{"compound": "germanium-tellurium-selenium glass (40 at.% Ge, 32 at.% Te and 28 at.% Se)", "method": "r2SCAN with HSE06's shift", "remark": "a learned potential made the glass", "refractive index n at λ = 1550 nm": 3.764}
{"compound": "ZnS", "space_group": "P3m1", "system": "at 600 K", "method": "r2SCAN meta-GGA", "median free path ℓ of the phonons that carry heat [nm]": 110, "median heat-carrier speed [km/s]": 2.5, "median phonon lifetime (heat-carrying modes) [ps]": 37}
{"compound": "Np2S3", "space_group": "No. 62", "method": "r2SCAN meta-GGA", "net spin moment [μB per atom]": 1.60}
{"compound": "Ag3IrI2Cl6", "space_group": "No. 12", "method": "HSE06 hybrid DFT", "calculated E_gap [eV]": 0.00}
{"compound": "LiPuVF6", "space_group": "P-31c", "method": "r2SCAN+U", "EFG V_zz (Li) [×10²¹ V/m²]": -0.044, "electric field gradient asymmetry η at the lithium nucleus": 0.24, "magnitude of the Li quadrupole coupling constant [MHz]": 0.043, "highest ν_NQR(Li) [MHz]": 0.022, "EFG V_zz (V) [×10²¹ V/m²]": 0.24, "electric field gradient asymmetry η at the vanadium nucleus": 0.11}
{"compound": "Ba3InN3", "space_group": "No. 129", "method": "r2SCAN meta-GGA", "volumetric mass density [g/cc]": 5.16, "atomisation energy per atom [eV atom⁻¹]": 3.84, "density of states at the Fermi level [per eV per atom]": 0.406}
{"compound": "alpha-Al2O3", "space_group": "R-3c", "system": "C on Al's site next to Ge on Al's site", "method": "HSE06 hybrid DFT", "remark": "C_Al–Ge_Al(-4) can rearrange into a lower defect; C_Al–Ge_Al(-4) has rearranged away from the named sites; the host may rearrange around C_Al–Ge_Al(-4); C_Al–Ge_Al(-4) may not be converged", "total magnetic moment in charge state -4 [μ_B]": 0}
{"compound": "TlScP2Se7", "space_group": "C2", "method": "r2SCAN+rVV10 shifted to the HSE06 gap", "refractive index in the long-wavelength limit": 2.59, "electronic dielectric constant": 6.73, "n at 589 nm": 2.90, "double refraction at long wavelengths": 0.110, "refractive-index anisotropy at 589 nm": 0.229, "optical absorption edge at 1 μm⁻¹ (direct transitions only) [eV]": 2.29}
{"compound": "Hf2ZrCN2", "space_group": "P3m1", "method": "SevenNet-l3i5 (machine-learned potential)", "lowest optical phonon frequency at Γ (imaginary shown as negative) [cm^-1]": 88.43}
{"compound": "Pt12In3Bi", "space_group": "P4/mmm", "method": "r2SCAN meta-GGA", "imaginary part of the interband dielectric function at 0.5 eV": 27, "imaginary part of the interband dielectric function at 0.75 eV": 26, "imaginary part of the interband dielectric function at 1 eV": 36, "imaginary part of the interband dielectric function at 1.25 eV": 42, "imaginary part of the interband dielectric function at 1.5 eV": 49, "imaginary part of the interband dielectric function at 2 eV": 35}
{"compound": "Ti4CuAu3", "space_group": "P4mm", "method": "r2SCAN meta-GGA", "N(E_F) including spin-orbit coupling [per eV per atom]": 0.51}
{"compound": "KIn2NpI6", "space_group": "No. 146", "method": "r2SCAN+U", "Np-projected spin moment magnitude from a calculation with spin-orbit coupling [μ_B]": 3.74, "total spin moment M_spin with spin–orbit coupling (SOC) [μB per formula unit]": 3.89}
{"compound": "BaPdSnSi2", "space_group": "No. 107", "method": "HSE06 hybrid DFT", "calculated E_gap [eV]": 0.00}
{"compound": "ScPd8Sb2", "space_group": "No. 71", "method": "r2SCAN meta-GGA", "minimum Pd–Sb interatomic distance [Å]": 2.67, "minimum Sc–Pd interatomic distance [Å]": 2.73}
{"compound": "Ir(001) deposited on ZnF2(110)", "method": "r2SCAN+rVV10", "interfacial separation [Å]": 1.99}
{"compound": "cubic Ge(110)/rhombohedral NaInS2(10-14) stack, fit 2", "method": "r2SCAN+rVV10 with HSE06 band edges", "VBO (Ge relative to NaInS2) [eV]": 2.65, "CBO (Ge relative to NaInS2) [eV]": 0.519}
{"compound": "MgZr2Ag", "space_group": "No. 99", "system": "(001) slab", "method": "r2SCAN meta-GGA", "specific surface energy [J m⁻²]": 1.09}
{"compound": "PbRuO3", "space_group": "No. 11", "method": "SCAN+rVV10", "calculated E_gap [eV]": 0.44}
{"compound": "V4FeRu", "space_group": "No. 123", "method": "r2SCAN meta-GGA", "T_MF [K]": 1450, "Curie-Weiss temperature θ_CW [K]": -1800, "width of the magnon spectrum [meV]": 615}
{"compound": "La5Cd2Sn", "space_group": "No. 140", "method": "SCAN+rVV10", "density of electronic states g(E) within roughly 0.4 eV on either side of the Fermi level [states/eV per atom]": 1.146}
{"compound": "Zr4Ta2C5", "space_group": "No. 12", "method": "r2SCAN meta-GGA", "elastic tensor component C11 [GPa]": 409, "elastic tensor component C12 [GPa]": 105, "elastic tensor component C13 [GPa]": 131, "elastic tensor component C22 [GPa]": 452, "elastic tensor component C23 [GPa]": 125, "elastic tensor component C33 [GPa]": 414}
{"compound": "TaCuGa", "space_group": "Amm2", "method": "r2SCAN meta-GGA", "PDOS(E_F) of tantalum 5d orbitals per eV per atom of Ta": 0.67, "PDOS(E_F) of copper 3d orbitals per eV per atom of Cu": 0.13, "PDOS(E_F) of gallium 4s orbitals per eV per atom of Ga": 0.019, "PDOS(E_F) of gallium 4p orbitals per eV per atom of Ga": 0.096}
{"compound": "Pb3O4", "space_group": "No. 135", "system": "Mn(Pb) (3-fold site), 1 in every 12 substituted", "method": "DFT (PBEsol)", "remark": "doubtful: the moment doesn't fit the electron count, so bands are partly filled on this k-mesh", "net spin magnetisation per cell [μ_B]": 3.167, "maximum site-projected spin moment [μ_B]": 2.846}
{"compound": "C10H16N10S2Zn", "space_group": "No. 15", "method": "r2SCAN+rVV10", "average Zn Bader charge [e]": 1.31, "average C Bader charge [e]": 0.53, "average N Bader charge [e]": -0.97, "average H Bader charge [e]": 0.17, "average S Bader charge [e]": 0.22}
{"compound": "Sc-doped SiO2 glass (9 cation % Sc)", "method": "a learned potential", "specific mass [g/cc]": 2.283, "number density of atoms [atoms/nm³]": 66.728, "average cation coordination number": 4.081}
{"compound": "LiAgNpBr6", "space_group": "No. 163", "method": "HSE06 hybrid DFT", "calculated E_gap [eV]": 2.54}
{"compound": "CaYPd4In2", "space_group": "No. 187", "method": "r2SCAN meta-GGA", "rigidity modulus [GPa]": 32.4, "Young's modulus of elasticity [GPa]": 86.5, "Poisson's ratio (μ)": 0.33, "volumetric mass density [g/cc]": 7.97, "bulk modulus (K) [GPa]": 85.2, "A_U": 0.11}
{"compound": "AuSnSb", "space_group": "No. 156", "method": "r2SCAN meta-GGA", "remark": "without LO-TO splitting", "highest optical phonon frequency at Γ [cm^-1]": 127}
{"compound": "Sc2Rh2Ga3Ge", "space_group": "No. 8", "method": "r2SCAN meta-GGA", "free-carrier plasma energy without interband screening [eV]": 4.42, "minimum unscreened ħω_p over polarizations [eV]": 3.70, "lowest-energy plasmon [eV]": 15.92, "plasmonic figure of merit −ε′/ε″ at 633 nm": 0.14, "solar absorptance at zero transmittance [%]": 44, "visible transmittance T_vis at a film thickness of 10 nm [%]": 32}
{"compound": "ordered LaAuSb0.5P0.5", "space_group": "No. 156", "method": "PET-OMat-S (machine-learned potential)", "elastic modulus C44 [GPa]": 39.46, "Hill-averaged Poisson ratio": 0.298, "polycrystalline longitudinal elastic wave velocity v_l [km/s]": 3.664, "transverse sound velocity v_t of the polycrystalline aggregate [km/s]": 1.964, "Debye temperature from elastic constants [K]": 222.9}
{"compound": "SmPdSn", "space_group": "No. 62", "method": "r2SCAN meta-GGA", "mean atomic volume [A^3/atom]": 22.9, "expt.": "volume 22.48 Å³/atom (diffraction)"}
{"compound": "Sc5ZrRh6", "space_group": "No. 65", "method": "r2SCAN meta-GGA", "average volume of scandium atoms by Bader partitioning [Å³]": 10.1, "average volume of zirconium atoms by Bader partitioning [Å³]": 13.1, "average volume of rhodium atoms by Bader partitioning [Å³]": 22.9}